Calculated properties

PBEsol+SOC predicts that cubic niobium carbide (+3% (001) biaxial strain, out-of-plane dimension fixed) has a DOS within ~0.2 eV of E_F of 0.384 states/eV per atom and a mean Fermi velocity ⟨v_F⟩ of 7.741 10⁵ m/s.

vdW-DF-cx gives Cu1 Mo1 (P4/mmm) a DOS within ~0.2 eV of E_F of 0.657 states/eV per atom and a mean Fermi velocity ⟨v_F⟩ of 5.701 10⁵ m/s.

r2SCAN+rVV10 predicts that an ultrathin sheet of 3R-niobium disulfide (1 layer thick) has a DOS within ~0.2 eV of E_F of 0.918 states/eV per atom.

GGA-PBEsol predicts that C2 Ta1 Zr1 (R-3m) has a DOS within ~0.2 eV of E_F of 0.285 states/eV per atom, a mean Fermi velocity ⟨v_F⟩ of 7.267 10⁵ m/s, a polycrystalline shear modulus in the Voigt-Reuss-Hill approximation of 205.4 GPa, a Hill Young's modulus E_H of 498.2 GPa, an elastic stiffness c11 of 549.8 GPa and an elastic stiffness c12 of 143.2 GPa.

GGA-PBEsol predicts that A7 antimony (-2.25% (10-10) biaxial strain) (remark: doubtful: the k-mesh, or the interpolation on it, may be too coarse) has a DOS within ~0.2 eV of E_F of 0.116 states/eV per atom.

rev-vdW-DF2 gives Ga3 In1 N3 Sb1 (P3m1) (-0.5% (0001) biaxial strain) a DOS within ~0.2 eV of E_F of 0.130 states/eV per atom, a strain energy of 0.804 meV atom⁻¹ and a ⟨σ_∥⟩ (tension positive) of -1.505 GPa.

DFT-LDA predicts that HfTiSi2 (P4/mmm) has a DOS within ~0.2 eV of E_F of 0.274 states/eV per atom and a mean Fermi velocity ⟨v_F⟩ of 3.329 10⁵ m/s.

r²SCAN gives S3 Se1 Ti2 (Cm) (remark: doubtful) a DOS within ~0.2 eV of E_F of 0.180 states/eV per atom.

GGA-PBEsol predicts that RuAl (P63/mmc) has a DOS within ~0.2 eV of E_F of 0.708 states/eV per atom, a mean Fermi velocity ⟨v_F⟩ of 4.403 10⁵ m/s, a polycrystalline shear modulus in the Voigt-Reuss-Hill approximation of 70.27 GPa, a Hill Young's modulus E_H of 189.2 GPa, an elastic stiffness c11 of 283.9 GPa and an elastic stiffness c12 of 154.5 GPa. Experiment gives RuAl (Pm-3m) a shear modulus of 106 GPa (polycrystal, experimental column of Table 8). Experiment gives RuAl (B2, Pm-3m) a Young's modulus of 267 GPa.

GGA-PBE predicts that Al1 Cu2 Pt1 (Fm-3m) has a DOS within ~0.2 eV of E_F of 0.320 states/eV per atom and a mean Fermi velocity ⟨v_F⟩ of 10.22 10⁵ m/s.

GGA-PBE gives Co1 Cu2 Mo1 (P4mm) a DOS within ~0.2 eV of E_F of 0.732 states/eV per atom and a mean Fermi velocity ⟨v_F⟩ of 3.178 10⁵ m/s.

GGA-PBEsol gives Mo3Al (Pm-3m) (on the lattice of Mo3Ni) a DOS within ~0.2 eV of E_F of 0.746 states/eV per atom, a mean Fermi velocity ⟨v_F⟩ of 4.687 10⁵ m/s, an isotropically averaged Drude plasma energy of 6.247 eV and an orientation-averaged ρλ product of 6.949 10⁻¹⁶ Ω m².